Calculated properties

DFT-PBEsol gives the (110) surface plane of tetragonal Y5AgIn4 (P4/mmm) (10.0 Å film) a surface energy of 1.02 J/m².

DFT-r2SCAN gives orthorhombic LaOs2B2 (Fddd) a colour CIELAB (L*) of 77, a colour CIELAB (a*) of -3, a colour CIELAB (b*) of 9 and a colour CIELAB (C*) of 9.

DFT-r2SCAN gives hexagonal CsSmO2 (P63/mmc) an electron Frohlich coupling of 2.38, an electron polaron binding of 132 meV, an electron polaron mass of 0.85 m_e, a hole Frohlich coupling of 4.45, a hole polaron binding of 258 meV and a mean longitudinal polar phonon of 54 meV.

r2SCAN+rVV10 gives Ga3Al2P3Sb2 (R3m) a volume of 23.5 Å³ per atom.

HSE06 with spin–orbit coupling predicts that p-type conduction in tetragonal Cs3ZnCl5 (I4/mcm) (remark: The holes are so heavy that they may hop rather than move in bands, which the calculation assumes) has a highest power factor over relaxation time (300 K) of 15 ×10¹⁰ W/(m K² s), a highest power factor over relaxation time (600 K) of 16 ×10¹⁰ W/(m K² s) and a highest power factor over relaxation time (900 K) of 14 ×10¹⁰ W/(m K² s).

DFT-HSE06 gives tetragonal Sc2RuIn (P4/mmm) (at 6 GPa) a lowest optical phonon at the zone centre (negative if imaginary) of 125.5 cm⁻¹.

DFT-PBEsol gives ZrRuCoAl (F-43m) a bulk modulus of 196 GPa.

G0W0@r2SCAN, with spin-orbit coupling where it matters, averaged at 300 K, over all directions gives monoclinic Na2ZnPtO4 (P2/c) (start: r²SCAN, carriers: electrons) a mean electron mass by G0W0 of 1.358 mₑ.

DFT-r2SCAN gives the (010) surface plane of orthorhombic ScNbIr2Sb2 (Pmn21) (ScSb termination above Ir, from the bulk band edges) a surface electron affinity of 3.29 eV.

DFT-r2SCAN gives cubic IrPtCuGa (F-43m) a calculated band gap with spin-orbit coupling of 0.00 eV.

r2SCAN with spin–orbit coupling predicts that hexagonal SmPdAs (P63mc) (remark: The undoped crystal's own electrons and holes change the coefficient by 10 μV/K or more up to 10²⁰ per cm³ at 300 K, up to 10²⁰ at 600 K and up to 10²¹ at 900 K, and the second set's often at heavier doping and lower temperature too. Those values, of which some even have their sign reversed, hang on the overlap, and on giving electrons and holes the same relaxation time. r2SCAN can close a real gap. In the DFT code and without spin-orbit coupling, HSE06 gives these bands no gap) has a undoped Seebeck coefficient with scattering by density of states (300 K) of 94 μV/K, a undoped Seebeck coefficient with scattering by density of states (600 K) of 107 μV/K and a undoped Seebeck coefficient with scattering by density of states (900 K) of 91 μV/K.

In experiments on MoB (I41/amd), the volume is 10.23 Å³/atom (diffraction). DFT-r2SCAN predicts that β-molybdenum monoboride has a volume of 10.3 Å³ per atom.